Calculated properties

1. KSrIrH6 in F-43m: mBEEF average volume per atom 13.3 Å3/atom
2. IrGa2 in C2/m: GGA-PBEsol average volume per atom 15.2 Å3/atom [expt.: IrGa2 (Cmcm): volume 15.32 Å³/atom (diffraction)]
3. bismuth orthotantalate in Pnna: PBE0 average volume per atom 13.9 Å3/atom [expt.: volume 13.72 Å³/atom (diffraction)]
4. Bi2PdZrO6 in C2: r²SCAN average volume per atom 14.2 Å3/atom
5. LiSrSeI in R-3m: r2SCAN+rVV10 average volume per atom 30.7 Å3/atom
6. Pd5As3 in C2: r2SCAN+rVV10 average volume per atom 16.2 Å3/atom
7. Gd3Si6N11 in P4bm: r²SCAN average volume per atom 12.0 Å3/atom
8. VPt12Zn3 in P4/mmm: r²SCAN average volume per atom 14.7 Å3/atom
9. NbV5 in P-3m1, +1% uniaxial strain along [0001]: GGA-PBEsol average volume per atom 13.8 Å3/atom
10. Ag2Al2SSe3 in C2: r2SCAN+rVV10+SOC average volume per atom 23.2 Å3/atom
11. Nb2Co3Zn2 in R-3m: GGA-PBEsol average volume per atom 13.7 Å3/atom
12. Li3Mn9O16 in C2: r2SCAN+U average volume per atom 10.3 Å3/atom
13. Mg5Pd in P-62m: optB88-vdW average volume per atom 19.6 Å3/atom
14. Fe4CN3 in P-43m: r²SCAN average volume per atom 10.7 Å3/atom
15. Ga3Al3P2Sb4 in P3m1, -0.75% uniaxial strain along [11-20]: HSE average volume per atom 25.9 Å3/atom
16. TaNb10 in C2/m, +0.5% biaxial strain in the (001) plane: GGA-PBEsol average volume per atom 17.5 Å3/atom
17. TaCo in Pnma: r²SCAN average volume per atom 14.2 Å3/atom
18. B2 VFe: r²SCAN average volume per atom 12.6 Å3/atom [expt.: volume 12.32 Å³/atom (diffraction)]
19. sodium lanthanum titanate in C2/m: LDA average volume per atom 15.3 Å3/atom
20. Y2PdZn in P4/mmm: SevenNet-l3i5 (machine-learned potential) average volume per atom 22.5 Å3/atom
21. K4TlNp3Se8 in R-3m: r2SCAN+rVV10 average volume per atom 30.2 Å3/atom
22. AgZrPO5 in C2/c: r²SCAN average volume per atom 13.3 Å3/atom
23. HfVSi2O7 in C2, at 4.5 GPa: PET-OMat-S (machine-learned potential) average volume per atom 11.7 Å3/atom
24. MgPd2Au3 in P-1: r²SCAN average volume per atom 16.4 Å3/atom